Calculated properties

wurtzite ZnO (P6₃mc), -0.8% (0001) biaxial strain by GGA-PBEsol (remark: without LO-TO splitting) → highest phonon wavenumber at q = 0 (without LO–TO splitting) 540 cm^-1; vs observed: unstrained ZnO (P63mc): highest zone-centre phonon = 551.7 cm⁻¹ (single crystal, 10 K, inelastic neutron scattering)
ZnIn2P2 (P-6m2) by r2SCAN+rVV10 → crystallographic density Dx 4.37 g/cm³, E_hull (compound itself excluded from the hull) 139 meV per atom, cohesive energy Ec 2.96 eV atom⁻¹
K₃RhH₄F₁₀ (P1) by r2SCAN+rVV10 → ΔEf -2.23 eV atom⁻¹
LiSr3OsO6 (R-3c) by r2SCAN+rVV10 → ΔEf -2.53 eV atom⁻¹
wolframite InNbO₄ by an independent-particle absorption spectrum (r2SCAN, shifted to G0W0's gap) → computed absorption onset relative to the band gap 0.17 eV
YSbI₆ (P312) by the Bethe-Salpeter equation (on r2SCAN's bands) → S1 exciton binding energy (BSE) 0.385 eV, energy offset ΔE of the lowest optically bright exciton from the lowest singlet state 0.000 meV, total oscillator strength of the lowest bright exciton 3.86 per nm³, lowest bright exciton oscillator strength for optimally polarised light 5.8 per nm³, singlet–triplet energy gap ΔEST 439.2 meV
KFe₃SiO₇ (Cm) by r²SCAN → net spin moment 0.00 μB/atom
CaSi₂ (I4/mmm) by GGA-PBEsol → lowest optical phonon frequency at Γ (imaginary shown as negative) 177.2 cm^-1